According to lab measurements, GdCo5 (CaZn5 type, P6/mmm, Z = 1, X-ray diffraction) has a cell volume V of 85 Å³.
According to lab measurements, MnH7C2PO8 (P21/c, Z = 4, 130 K, diffraction) has a cell volume V of 676 Å³.
In the laboratory, Pb (Fm-3m, 4 atoms per cell, 298 K, X-ray diffraction) shows a cell volume V of 121 Å³.
According to lab measurements, H3C6S4N3Cl (P212121, Z = 4, 25 K, diffraction) has a cell volume V of 931 Å³.
According to lab measurements, ErInAu (Fe2P type, P-62m, 9 atoms per cell, sample contained a second phase, X-ray powder diffraction) has a cell volume V of 196 Å³.
In the laboratory, TiBe2 (MgCu2 type, Fd-3m, Z = 8) shows a cell volume V of 268 Å³.
According to lab measurements, C7H3BrFNO3 (P21, 32 atoms per cell, 173 K, diffraction) has a cell volume V of 399 Å³.
In the laboratory, Tb10B2Br15 (P-1, Z = 1, diffraction) shows a cell volume V of 764 Å³.